DFT-r2SCAN predicts that Cs4AuCl3 in Im-3m has a density ρ of 4.73 g cm⁻³ and a formation energy with respect to competing phases of 14 meV per atom. r2SCAN with HSE06 band edges gives BaSi on Si(110), with segregated Al (remark: this method failed its lab check) a Schottky barrier height for electrons of 0.55 eV and a Schottky barrier height for holes of 0.57 eV. DFT-r2SCAN predicts that Ba2CaPd in Pnna has a N(EF) of 0.43 per eV per atom. DFT-r2SCAN gives CuNiSe3 in #12 a volume of 18.7 Å^3/atom. DFT-PBEsol predicts that SrZrSi2O7 in #5 (biaxial ε∥ = +2%, (001) plane) has a volume of 13.1 Å^3/atom. As measured, unstrained SrZrSi2O7 (P21/c) has a volume of 13.28 Å³/atom (295 K, diffraction). r2SCAN+rVV10 gives Cs4KCuSb2 in R-3m a hole eff. mass (ab plane) of 1.3 m_e and a c-axis hole effective mass of 1.3 m_e. DFT-r2SCAN predicts that FeCo5 in #65 has a ΔE for the lowest-energy site swap of two unlike atoms of 0.08 eV. DFT-r2SCAN gives Rb3KBe2F8 in #164 an E_hull of 29 meV per atom, a cohesion energy of 4.55 eV/atom and a density ρ of 3.33 g cm⁻³. DFT-r2SCAN gives Ba8NiAu3 in #21 a modulus of rigidity of 7.5 GPa, a Young's modulus E of 19.0 GPa, a ν of 0.27, a density ρ of 5.00 g cm⁻³, a bulk modulus under hydrostatic loading of 13.6 GPa and a universal anisotropy factor AU of 0.21. DFT-r2SCAN predicts that Ag2Au9Sb in #123 has a calculated electronic band gap Eg with SOC included of 0.00 eV. PBEsol+DMFT predicts that Sc2Co3Ir in #166 has a long-time d-shell moment in the paramagnet (maximum over sites) of 0.296 μ_B, a largest equal-time local magnetic moment of any d shell of 1.478 μ_B and a quasiparticle mass enhancement of 1.433. r2SCAN with HSE06's shift predicts that amorphous Sb57Te43 (remark: a learned potential made the glass) has an index of refraction (n) for 1550 nm light of 5.646. r2SCAN+rVV10 with HSE06 band edges predicts that the 2D heterostructure YOBr/BiOBr has a conduction band step from BiOBr to YOBr of 2.71 eV. DFT-r2SCAN predicts that FrLiSO3·2H2O in #8 has a first-neighbor distance r(H–O) of 0.98 Å, a first-neighbor distance r(S–O) of 1.53 Å, a first-neighbor distance r(Li–O) of 1.94 Å and a first-neighbor distance r(Fr–O) of 3.13 Å. DFT-r2SCAN gives Sc3Hf2N4 in #12 an elastic tensor component C44 of 145 GPa, an elastic tensor component C55 of 130 GPa, an elastic tensor component C66 of 106 GPa, an elastic tensor component C15 of 32.5 GPa, an elastic tensor component C25 of -4.0 GPa and an elastic tensor component C35 of 13.5 GPa. r2SCAN+rVV10 predicts that USn2Cl8 in C2/m has an electric field gradient Vzz at Sn of -10.3 ×10²¹ V/m² and an EFG asymmetry parameter η at the Sn site of 0.18. DFT-HSE06 predicts that Na3Sc2SbSe6 in #12 has a calculated smallest valence-to-conduction band separation at the same k-point of 2.73 eV, a calculated electronic band gap Eg with SOC included of 2.38 eV and a calculated minimum vertical band gap in the presence of SOC of 2.68 eV. DFT-HSE06 gives RaCe2CoS5 in #140 a calculated band gap of 2.39 eV. DFT (LDA) predicts that the (100) facet of IrPdGe2 in #31 (10.9 Å slab) has a calculated band gap of 0.00 eV. DFT-r2SCAN gives Ba2Cu2US5 in #12 an elastic tensor component C46 of 4.0 GPa. DFT-r2SCAN predicts that BaCuGaSn2 in #107 has a density ρ of 6.809 g cm⁻³, an average nearest-neighbor distance of 2.776 Å, a lattice parameter along the a axis of 4.736 Å, a length of lattice vector c of 11.05 Å and a Cu-site bond length averaged over the 5 nearest neighbours of 2.665 Å. DFT-r2SCAN gives Mg2Si2As3P in C2 (at 300 K) a lattice thermal conductivity along the a axis of 18 W m⁻¹ K⁻¹, a κ_lat (b axis) of 17 W m⁻¹ K⁻¹ and a LTC along the c-axis of 18 W m⁻¹ K⁻¹. DFT-HSE06 gives Hg3PaS2Cl6 in #12 a maximum magnitude of the atomic-sphere moment μ(Pa) of 0.90 μ_B. r2SCAN+U predicts that NiTi3V2(PO4)6 in #146 has a specific isochoric heat capacity cv at T = 298 K of 0.667 kJ/(kg K). DFT-r2SCAN gives YAsP4 in P21/m (at 300 K) a lattice thermal conductivity along the a axis of 6.6 W m⁻¹ K⁻¹, a κ_lat (b axis) of 9.0 W m⁻¹ K⁻¹ and a LTC along the c-axis of 9.1 W m⁻¹ K⁻¹. r2SCAN with HSE06 band edges gives Ga vacancy in Ga4SnS7 in Pc (site 2a at 0.5 0.07 0.0, in the growth that favours it most) (remark: further charges may be stable) an energy of formation for net charge -3 with the electron chemical potential at the VBM of 6.66 eV. DFT-PBEsol gives YPd4Ag in F-43m a minimum optical phonon frequency ω_min at the Γ point (imaginary modes negative) of 59.70 1/cm, a λep of 0.383 and an electron MFP at 300 K of 5.477 nm. DFT-r2SCAN predicts that β-GdH2 (remark: metallic, and in good metals electrons carry most of the heat) has a Pugh's ductility index (B/G) of 1.57, a longitudinal wave velocity of 4.55 km s⁻¹, a shear sound velocity of 2.67 km s⁻¹, an average acoustic velocity of 2.96 km s⁻¹, a ΘD of 382 K and a κL,min of 1.0 W m⁻¹ K⁻¹. r2SCAN+rVV10 predicts that Ga4GeSb2Te in #82 has a modulus of rigidity of 34 GPa and a Young's modulus E of 85 GPa. DFT-r2SCAN gives ErSi2 in #63 a K0 of 91 GPa. r2SCAN+rVV10 with HSE06 band edges gives monoclinic Ga2Se3(010) on top of cubic Si(110) a valence band step from Si to Ga2Se3 of -1.04 eV and a conduction band step from Si to Ga2Se3 of -0.100 eV. DFT-r2SCAN predicts that Nb7Zn6 in #166 has a 4d-projected electron count per Nb site in the occupied bands of 4.5, a centroid of the occupied Nb 4d PDOS (EF = 0) of -1.87 eV, a 3d-projected electron count per Zn site in the occupied bands of 9.9 and a centroid of the occupied Zn 3d PDOS (EF = 0) of -7.41 eV.